Compound; Space group; Case; experimental value; Functional; Remark; Result
Al0.56Hf0.44O1.05N0.45 glass; -; -; -; r2SCAN+rVV10; a learned potential made the glass; "density (d) 6.631 g/cm³; elastic modulus (E) 162.936 GPa; average cation coordination number 5.112; mean nearest-neighbour bond distance 1.990 Å; formation energy per atom (E_form) -2.807 eV atom⁻¹"
O3Sc2; No. 12; non-spin-polarized; O3Sc2 (Ia-3): volume = 11.92 Å³/atom (diffraction); r2SCAN; -; V/N 12 Å³ per atom
Al2CMo3; No. 213; Tl at the Al position, 1 in every 8 substituted; -; SevenNet-l3i5 (machine-learned potential); -; substitution energy E_sub 2.4 eV
F2Sr2Te; No. 139; Te monovacancy; -; r2SCAN with HSE06 band edges; further charges may be stable; "0–0 transition energy for electron capture starting from charge state +2 1.59 eV; reorganization energy for electron capture by the q = +2 defect 0.65 eV; average vibrational quantum for electron capture by a centre of charge +2 20 meV; HR factor S, lower limit (e⁻ capture, charge state +2) 32.0; classical electron capture barrier for charge state +2 0.34 eV; emission peak energy for radiative electron capture in charge state +2 0.94 eV"
BaCsRbS4Th; No. 10; -; -; mBEEF; -; V/N 34 Å³ per atom
Y3NbRu4; P4/mmm; (110) surface, 6.9 Å film; -; HISS; doubtful: it includes the strain energy of another functional's geometry; E_surf 2.1 J/m2
Ca2Cr2O7; P-1; -; -; r2SCAN+U; -; "phonon contribution to the Helmholtz free energy (T = 50 K) 69 meV/atom; phonon contribution to the Helmholtz free energy (T = 100 K) 67 meV/atom; phonon contribution to the Helmholtz free energy (T = 200 K) 58 meV/atom; phonon contribution to the Helmholtz free energy (T = 298 K) 41 meV/atom; phonon contribution to the Helmholtz free energy (T = 600 K) -46 meV/atom; phonon contribution to the Helmholtz free energy (T = 1000 K) -216 meV/atom"
GeO4Pd; No. 12; O self-interstitial; -; r2SCAN+rVV10 with HSE06 band edges; -; full width at half maximum of the emission band at 300 K for electron capture at charge +1 0.55 eV
C16H18N4Na2O12V2; P-1; -; -; r2SCAN+rVV10 shifted to the HSE06 gap; -; "theoretical absorption edge offset above Eg 0.00 eV; lowest photon energy with direct absorption coefficient α_dir ≥ 10 μm⁻¹ 2.44 eV; direct absorption coefficient at 589 nm 0.00 per μm; limiting efficiency of a 0.5-micrometre-thick solar cell based on the direct absorption spectrum 14.0 %"
BaMoN4Zr; No. 11; -; -; r2SCAN; -; bulk elastic modulus 75 GPa
C22H24Cd2N10O12S2; No. 2; -; -; r2SCAN+rVV10 shifted to the HSE06 gap; -; "refractive index extrapolated to infinite wavelength 1.72; high-frequency dielectric constant 2.94; RI at 589 nm 1.75; static electronic birefringence 0.139; Δn(589 nm) 0.153; Abbe number Vd 33"
α-Al2O3; -; La–O complex (La_Al–O_i); -; r2SCAN; -; "pairing energy (La_Al^{1+} + O_i^{1+} → (La_Al–O_i)^{2+}, isolated defects minus complex) 0.49 eV; pairing energy (La_Al^{0} + O_i^{1+} → (La_Al–O_i)^{1+}, isolated defects minus complex) 0.93 eV; pairing energy (La_Al^{0} + O_i^{0} → (La_Al–O_i)^{0}, isolated defects minus complex) 0.71 eV; pairing energy (La_Al^{0} + O_i^{2-} → (La_Al–O_i)^{2-}, isolated defects minus complex) 0.71 eV"